DFT results

r2SCAN meta-GGA run on Fe4RhIr3 in Pmmm finished: energy above hull (E_hull) = 3 meV per atom, E_coh per atom = 5.89 eV/atom, density of states at the Fermi energy = 0.25 per eV per atom, Sommerfeld parameter γ from the bare DOS at E_F = 4.64 mJ/(mol K²), volumetric mass density = 14.06 g/cm3, energy of formation including the spin-orbit interaction = -0.198 eV/atom
r2SCAN meta-GGA run on Al2GaCuSc4 in R-3m finished: energy above hull (E_hull) = 73 meV per atom, E_coh per atom = 4.20 eV/atom, density of states at the Fermi energy = 0.69 per eV per atom, Sommerfeld parameter γ from the bare DOS at E_F = 13.04 mJ/(mol K²), volumetric mass density = 4.08 g/cm3
PBEsol+DMFT run on BiFeLa3 in R3m, (0001) in-plane biaxial strain of +2% finished: coefficient of the T-linear term in the electronic heat capacity = 12.420 mJ/(mol K²)
r2SCAN meta-GGA run on Al4Pd2Hf3 in C2/m finished: energy above hull (E_hull) = 81 meV per atom, E_coh per atom = 5.26 eV/atom, density of states at the Fermi energy = 0.57 per eV per atom, Sommerfeld parameter γ from the bare DOS at E_F = 12.06 mJ/(mol K²), volumetric mass density = 9.12 g/cm3, energy of formation including the spin-orbit interaction = -0.631 eV/atom
r2SCAN meta-GGA run on Rb2LiLa(BO3)2 in P21/c finished: vibrational entropy at 50 K = 34 J/(mol K), vibrational entropy at 100 K = 95 J/(mol K), vibrational entropy at 200 K = 197 J/(mol K), vibrational entropy at 298 K = 275 J/(mol K), vibrational entropy at 600 K = 442 J/(mol K), vibrational entropy at 1000 K = 581 J/(mol K)
r2SCAN meta-GGA run on Mg2IrGa3 in R-3m finished: energy above hull (E_hull) = 72 meV per atom, E_coh per atom = 3.53 eV/atom, density of states at the Fermi energy = 0.35 per eV per atom, Sommerfeld parameter γ from the bare DOS at E_F = 4.92 mJ/(mol K²), volumetric mass density = 7.60 g/cm3, energy of formation including the spin-orbit interaction = -0.344 eV/atom
r2SCAN meta-GGA run on GaInZnSe2S2 in C2 finished: isochoric molar heat capacity at 50 K = 53.9 J/(mol K), isochoric molar heat capacity at 100 K = 104.3 J/(mol K), isochoric molar heat capacity at 200 K = 148.4 J/(mol K), isochoric molar heat capacity at 298 K = 161.7 J/(mol K), isochoric molar heat capacity at 600 K = 171.5 J/(mol K), isochoric molar heat capacity at 1000 K = 173.6 J/(mol K)
r2SCAN meta-GGA run on Ga3VO7 in R3m finished: isochoric molar heat capacity at 50 K = 31 J/(mol K), isochoric molar heat capacity at 100 K = 82 J/(mol K), isochoric molar heat capacity at 200 K = 158 J/(mol K), isochoric molar heat capacity at 298 K = 200 J/(mol K), isochoric molar heat capacity at 600 K = 249 J/(mol K), isochoric molar heat capacity at 1000 K = 264 J/(mol K)
r2SCAN meta-GGA run on GaSc2La in P4/mmm finished: energy above hull (E_hull) = 106 meV per atom, E_coh per atom = 4.01 eV/atom, density of states at the Fermi energy = 0.67 per eV per atom, Sommerfeld parameter γ from the bare DOS at E_F = 6.32 mJ/(mol K²), volumetric mass density = 5.08 g/cm3
r2SCAN meta-GGA run on InZn5La6 in Cmmm finished: energy above hull (E_hull) = 20 meV per atom, E_coh per atom = 3.15 eV/atom, density of states at the Fermi energy = 1.11 per eV per atom, Sommerfeld parameter γ from the bare DOS at E_F = 31.4 mJ/(mol K²), volumetric mass density = 6.47 g/cm3
PBEsol+DMFT run on CrHfN in P4/nmm, (100) slab, slab thickness = 7.7 Å finished: coefficient of the T-linear term in the electronic heat capacity = 17.853 mJ/(mol K²)
r2SCAN meta-GGA run on Rh5Hf4Ca in P4/mmm finished: energy above hull (E_hull) = 23 meV per atom, E_coh per atom = 6.33 eV/atom, density of states at the Fermi energy = 0.62 per eV per atom, Sommerfeld parameter γ from the bare DOS at E_F = 14.6 mJ/(mol K²), volumetric mass density = 11.69 g/cm3, energy of formation including the spin-orbit interaction = -0.866 eV/atom
r2SCAN meta-GGA run on Pt4SnGe in C2/c finished: energy above hull (E_hull) = 89 meV per atom, E_coh per atom = 5.34 eV/atom, density of states at the Fermi energy = 0.19 per eV per atom, Sommerfeld parameter γ from the bare DOS at E_F = 2.64 mJ/(mol K²), volumetric mass density = 15.32 g/cm3, energy of formation including the spin-orbit interaction = -0.316 eV/atom
r2SCAN meta-GGA run on Zn3RuCa in Cmcm finished: energy above hull (E_hull) = 69 meV per atom, E_coh per atom = 2.73 eV/atom, density of states at the Fermi energy = 0.44 per eV per atom, Sommerfeld parameter γ from the bare DOS at E_F = 5.25 mJ/(mol K²), volumetric mass density = 6.34 g/cm3
r2SCAN meta-GGA run on Y6CP2Se3 in C2/m finished: energy above hull (E_hull) = 7 meV per atom, E_coh per atom = 5.72 eV/atom, density of states at the Fermi energy = 0.30 per eV per atom, Sommerfeld parameter γ from the bare DOS at E_F = 8.6 mJ/(mol K²), volumetric mass density = 5.21 g/cm3
PET-MAD, harmonic, at constant volume, on a structure that the potential relaxed and DFT didn't run on SrGeO2 in Pbcm finished: harmonic phonon heat capacity at 298 K calculated with a machine-learned potential = 83.6 J/(mol K)
r2SCAN meta-GGA run on In2MgSr2 in C2/m finished: energy above hull (E_hull) = 28 meV per atom, E_coh per atom = 2.47 eV/atom, density of states at the Fermi energy = 0.81 per eV per atom, Sommerfeld parameter γ from the bare DOS at E_F = 9.60 mJ/(mol K²), volumetric mass density = 4.32 g/cm3
r2SCAN meta-GGA run on VIrPd2 in Amm2 finished: energy above hull (E_hull) = 91 meV per atom, E_coh per atom = 5.28 eV/atom, density of states at the Fermi energy = 0.73 per eV per atom, Sommerfeld parameter γ from the bare DOS at E_F = 6.88 mJ/(mol K²), volumetric mass density = 13.4 g/cm3, energy of formation including the spin-orbit interaction = -0.280 eV/atom
r2SCAN meta-GGA run on Pd2Hf3N in Cmmm finished: energy above hull (E_hull) = 116 meV per atom, E_coh per atom = 6.36 eV/atom, density of states at the Fermi energy = 0.64 per eV per atom, Sommerfeld parameter γ from the bare DOS at E_F = 9.06 mJ/(mol K²), volumetric mass density = 13.14 g/cm3, energy of formation including the spin-orbit interaction = -1.014 eV/atom
r2SCAN meta-GGA run on Pd7SnAs2 in I4/mmm finished: energy above hull (E_hull) = 18 meV per atom, E_coh per atom = 4.20 eV/atom, density of states at the Fermi energy = 0.53 per eV per atom, Sommerfeld parameter γ from the bare DOS at E_F = 12.5 mJ/(mol K²), volumetric mass density = 10.23 g/cm3, energy of formation including the spin-orbit interaction = -0.425 eV/atom
r2SCAN meta-GGA run on Ru2ScBa3O9 in P-3m1 finished: energy above hull (E_hull) = 6 meV per atom, E_coh per atom = 5.74 eV/atom, density of states at the Fermi energy = 0.18 per eV per atom, Sommerfeld parameter γ from the bare DOS at E_F = 6.3 mJ/(mol K²), volumetric mass density = 6.69 g/cm3
PBEsol+DMFT run on AuMo in Pmmn finished: coefficient of the T-linear term in the electronic heat capacity = 3.394 mJ/(mol K²)
r2SCAN meta-GGA run on AlCuRhMg3Y3 in P-6 finished: energy above hull (E_hull) = 13 meV per atom, E_coh per atom = 3.79 eV/atom, density of states at the Fermi energy = 0.84 per eV per atom, Sommerfeld parameter γ from the bare DOS at E_F = 17.82 mJ/(mol K²), volumetric mass density = 4.47 g/cm3
r2SCAN meta-GGA run on SnNiCu2 in Pmmn finished: energy above hull (E_hull) = 88 meV per atom, E_coh per atom = 3.95 eV/atom, density of states at the Fermi energy = 0.39 per eV per atom, Sommerfeld parameter γ from the bare DOS at E_F = 3.64 mJ/(mol K²), volumetric mass density = 9.43 g/cm3, energy of formation including the spin-orbit interaction = -0.018 eV/atom; vs measured: SnNiCu2 (alloy, Fm-3m): formation enthalpy = -56.39 kJ/mol (298 K, tin solution drop calorimetry)
r2SCAN meta-GGA run on Sc4SiS2 in Cmcm finished: energy above hull (E_hull) = 35 meV per atom, E_coh per atom = 5.30 eV/atom, density of states at the Fermi energy = 0.66 per eV per atom, Sommerfeld parameter γ from the bare DOS at E_F = 10.92 mJ/(mol K²), volumetric mass density = 3.35 g/cm3
r2SCAN meta-GGA run on Ga4Cu in Cmcm finished: energy above hull (E_hull) = 64 meV per atom, E_coh per atom = 3.05 eV/atom, density of states at the Fermi energy = 0.34 per eV per atom, Sommerfeld parameter γ from the bare DOS at E_F = 4.00 mJ/(mol K²), volumetric mass density = 6.71 g/cm3
PBEsol+DMFT run on Ir2Co7Ni in P3m1, at 10 GPa finished: coefficient of the T-linear term in the electronic heat capacity = 126.4 mJ/(mol K²)
r2SCAN meta-GGA run on LiB15 in Imma finished: energy above hull (E_hull) = 0.0 meV per atom, E_coh per atom = 5.99 eV/atom, density of states at the Fermi energy = 0.02 per eV per atom, Sommerfeld parameter γ from the bare DOS at E_F = 0.8 mJ/(mol K²), volumetric mass density = 2.26 g/cm3
r2SCAN meta-GGA run on PtIr2Fe in I-4m2 finished: energy above hull (E_hull) = 73 meV per atom, E_coh per atom = 6.26 eV/atom, density of states at the Fermi energy = 0.62 per eV per atom, Sommerfeld parameter γ from the bare DOS at E_F = 5.88 mJ/(mol K²), volumetric mass density = 18.75 g/cm3, energy of formation including the spin-orbit interaction = -0.107 eV/atom
r2SCAN meta-GGA run on TaO in Pm-3m finished: vibrational entropy at 50 K = 3.0 J/(mol K), vibrational entropy at 100 K = 13.0 J/(mol K), vibrational entropy at 200 K = 31.6 J/(mol K), vibrational entropy at 298 K = 46.4 J/(mol K), vibrational entropy at 600 K = 77.4 J/(mol K), vibrational entropy at 1000 K = 101.8 J/(mol K)
r2SCAN meta-GGA run on GaPd4 in Fdd2 finished: energy above hull (E_hull) = 69 meV per atom, E_coh per atom = 4.19 eV/atom, density of states at the Fermi energy = 0.46 per eV per atom, Sommerfeld parameter γ from the bare DOS at E_F = 5.40 mJ/(mol K²), volumetric mass density = 11.03 g/cm3
r2SCAN meta-GGA run on V2Fe3Al in Cmmm finished: energy above hull (E_hull) = 86 meV per atom, E_coh per atom = 4.62 eV/atom, density of states at the Fermi energy = 0.63 per eV per atom, Sommerfeld parameter γ from the bare DOS at E_F = 8.94 mJ/(mol K²), volumetric mass density = 6.85 g/cm3